crystal	symmetry	case	method	remark	theoretical smallest direct gap [eV]	observed
cuprite-type silver(I) oxide	-	at 3 GPa	PBE	doubtful: the gap is so narrow that the bands may be crossed or inverted	0.056	Ag2O (Pn-3m) at ambient pressure: band gap = 1.4 eV (direct, approximate)
rock-salt CaO	Fm-3m	at 16 GPa	PBE0@PBE	-	6.662	CaO (NaCl type, Fm-3m) at ambient pressure: smallest direct gap = 6.88 eV (single crystal, 2 K, direct gap at X point)
YKS2	R-3m	+3% [1-100] uniaxial strain, lateral dimensions fixed	PBEsol	-	2.959	-
Al2InAs3	P3m1	in the GaAl2As3 lattice	GW (G0W0@PBE)	-	2.103	-
sodium azide	R-3m	-	HSE06@PBE	-	5.771	-
cadmium telluride	-	biaxially strained by +0.5% in the (001) plane	SCAN	-	0.973	unstrained CdTe (zincblende, F-43m): band gap = 1.56 eV (300 K)
hexagonal gallium(III) phosphide	-	biaxially strained by +1.5% in the (11-20) plane	HSE06@PBE	-	2.109	GaP (P63mc): band gap = 2.19 eV (nanostructure, film, 10 K, photoluminescence excitation)
antifluorite Rb2S	Fm-3m	-1.6% biaxial strain in the (001) plane	GW (G0W0@PBE)	-	4.123	-